Computed values

With r²SCAN, we obtain for CdO in Fm-3m a pressure coefficient of the highest-frequency mode of 5.6 cm-1/GPa, a Grüneisen constant of the highest-frequency vibration of 3.17, a lowest mode Grüneisen constant from 50 cm-1 upwards of 3.17 and a bulk modulus of 149 GPa. Experimentally, it has a bulk modulus of 140 GPa. Calculations on BiNiTeO6 in P-31c with r²SCAN+U yield a nearest-neighbour Te–O distance of 1.93 angstrom, a nearest-neighbour Ni–O distance of 1.98 angstrom and a nearest-neighbour Bi–O distance of 2.34 angstrom. Calculations on AgMnScCl6 (silver manganese scandium chloride) in #163 with HSE06 yield a maximum absolute site-projected moment within Mn spheres of 4.50 μB. Calculations on L12 FePd3 with GGA-PBEsol yield a formation energy of -0.08 eV per atom. As measured, FePd3 (Pm-3m) has a formation enthalpy of -63.99 kJ/mol (high-temperature direct synthesis calorimetry).